Calculated properties

1. orthorhombic Th3SnC [Cmcm, No. 63]: r²SCAN ε2 at 0.5 eV excluding the intraband (Drude) term 66, ε2 at 0.75 eV excluding the intraband (Drude) term 56, ε2 at 1 eV excluding the intraband (Drude) term 46, ε2 at 1.25 eV excluding the intraband (Drude) term 29, ε2 at 1.5 eV excluding the intraband (Drude) term 23, ε2 at 2 eV excluding the intraband (Drude) term 21
2. monoclinic BiSb2 [Cm, No. 8]: r2SCAN+rVV10 negative of the ratio of the real to the imaginary part of the permittivity at 633 nm 0.18, solar energy absorption of an opaque layer 28 %, VLT (10 nm film) 8 %, hyperbolic window width 0.00 eV, absorptive part ε2 of the interband dielectric function averaged from 800 to 2500 nm 69
3. cubic perovskite CsHgF3 [Pm-3m], (100) surface, ending in HgF2 over CsF, from the bulk band edges: HSE surface electron affinity χ 4.45 eV
4. tetragonal YbHf2Ir3 [P4/mmm, No. 123]: r²SCAN theoretical fundamental gap including spin–orbit effects 0.00 eV
5. film of TaS2(0001) on YAg(111): r2SCAN+rVV10 ideal work of separation 2.46 J m-2, shortest interfacial contact distance 2.57 Å, contact potential difference 3.48 eV
6. monoclinic BaZn2(PO4)2 [P2_1/c, No. 14], Va_Zn center, 4e (0.43, 0.07, 0.71), under optimal growth conditions for forming this defect: r2SCAN with HSE06 band edges midgap formation energy 1.65 eV
7. BaSrPBr [R3m]: r²SCAN GH 18.30 GPa, Young's modulus (Voigt–Reuss–Hill average) 45.84 GPa, elastic stiffness constant C11 60.31 GPa, elastic stiffness constant C12 18.30 GPa, elastic stiffness constant C13 19.44 GPa
8. B3 MgS, Pr_Mg center: r2SCAN with HSE06 band edges (remark: further charges may be stable; 4f levels left out) ε(+/0) − Ev 3.58 eV, Ec − ε(+/0) 0.94 eV
9. film of Sr2Sn(100) on ZnO(10-10): r2SCAN+rVV10 ideal work of separation 1.57 J m-2, shortest interfacial contact distance 2.39 Å, potential step due to the interface dipole -2.08 eV
10. orthorhombic BaTb2S4 [Pnma, No. 62]: r2SCAN+rVV10 electron effective mass m* 0.51 m₀
11. rhombohedral Al4C3, sheared by +1.8% between the [0001] and [11-20] axes: HSE softest optical mode frequency at q = 0 (negative if unstable) 175.6 cm^-1
12. LaSi on GaAs(001): r²SCAN specific interfacial energy -1.15 J m-2
13. cubic BaZrO3 [Pm-3m], (100) surface: band alignment (HSE06, as a correction to r2SCAN+rVV10) (remark: from the mean of two faces 1.6 eV apart) band-edge margin for hydrogen production at pH 7 with the HSE06 hybrid functional 3.30 eV, depth of the valence band edge below the water oxidation level at pH 7 with the HSE06 hybrid functional 0.18 eV, HSE06 limiting driving force for water splitting at pH 7 on the most stable surface 0.18 eV
14. hexagonal AgAuAl2O4 [P-6m2, No. 187]: r²SCAN softest optical mode frequency at q = 0 (negative if unstable) 58.11 cm^-1, κl,avg (300 K) 36.34 W/m-K, lattice thermal conductivity perpendicular to the c axis at 300 K 41.64 W/m-K, κph ∥ c at 300 K 25.76 W/m-K, κl,avg (300 K, no isotope scattering) 36.60 W/m-K
15. Si(100) covered by InAs(100): r2SCAN+rVV10 with HSE06 band edges valence-band edge of InAs above that of Si -0.01 eV, conduction-band edge of InAs above that of Si -0.83 eV; vs measured: the interface of Si with InAs: valence band offset 0.15 eV (Si's edge is the higher, Si overlayer on f substrate, photoemission)
16. Heusler MnFe2Si, -2% (001) biaxial strain: r²SCAN net magnetic moment μ 1.60 μB per atom; vs measured: unstrained MnFe2Si (Fm-3m): saturation moment per atom 0.4625 μB (2 K, spontaneous magnetization)
17. orthorhombic ThCr2B6 [Immm, No. 71]: r2SCAN with spin–orbit coupling (remark: The undoped crystal's own electrons and holes change the coefficient by 10 μV/K or more up to 10²¹ per cm³ at 300 K, up to 10²¹ at 600 K and up to 10²¹ at 900 K, and the second set's often at heavier doping and lower temperature too. Those values hang on the overlap, and on giving electrons and holes the same relaxation time. r2SCAN can close a real gap) relaxation-time-normalized electrical conductivity of the undoped crystal parallel to the a axis at 300 K 320 ×10¹⁸ per Ω m s, relaxation-time-normalized electrical conductivity of the undoped crystal parallel to the a axis at 600 K 320 ×10¹⁸ per Ω m s, relaxation-time-normalized electrical conductivity of the undoped crystal parallel to the a axis at 900 K 320 ×10¹⁸ per Ω m s, conductivity-to-relaxation-time ratio (undoped, b direction, 300 K) 210 ×10¹⁸ per Ω m s, conductivity-to-relaxation-time ratio (undoped, b direction, 600 K) 210 ×10¹⁸ per Ω m s, conductivity-to-relaxation-time ratio (undoped, b direction, 900 K) 210 ×10¹⁸ per Ω m s
18. WGe2 [I4/mmm], +1% uniaxial strain along [110], other dimensions held: HSE softest optical mode frequency at q = 0 (negative if unstable) 157.0 cm^-1
19. Al4P3N [Pm-3m]: TM mean atomic volume 14.1 Å3/atom
20. ZnAl10O16 [R3m], Cl on O's site, site 9b at 0.17 0.83 0.76, in the growth that favours it most: r2SCAN with HSE06 band edges (remark: further charges may be stable) midgap formation energy 2.30 eV
21. rhombohedral Sr3CaCoO6 [R-3c, No. 167]: r2SCAN+U magnitude of the Ca quadrupole coupling constant 7.25 MHz, highest-frequency Ca NQR line 1.55 MHz, principal EFG component Vzz at the Co site 13.8 ×10²¹ V/m², EFG asymmetry (Co) 0.52, magnitude of the Co quadrupole coupling constant 140 MHz, highest-frequency Co NQR line 29.1 MHz
22. tetragonal SrPd4Al8 [I4/mmm, No. 139]: r²SCAN E_f -0.67 eV/atom
23. tetragonal LaPd2Ge2 [P4/nmm, No. 129]: r²SCAN average volume of lanthanum atoms by Bader partitioning 21.6 Å^3, average volume of palladium atoms by Bader partitioning 20.1 Å^3, average volume of germanium atoms by Bader partitioning 17.8 Å^3
24. SrCa5S6 [C2/m]: r²SCAN elastic tensor component C44 47.7 GPa, elastic tensor component C55 47.9 GPa, elastic tensor component C66 40.8 GPa, elastic tensor component C15 -9.7 GPa, elastic tensor component C25 9.5 GPa, elastic tensor component C35 -0.1 GPa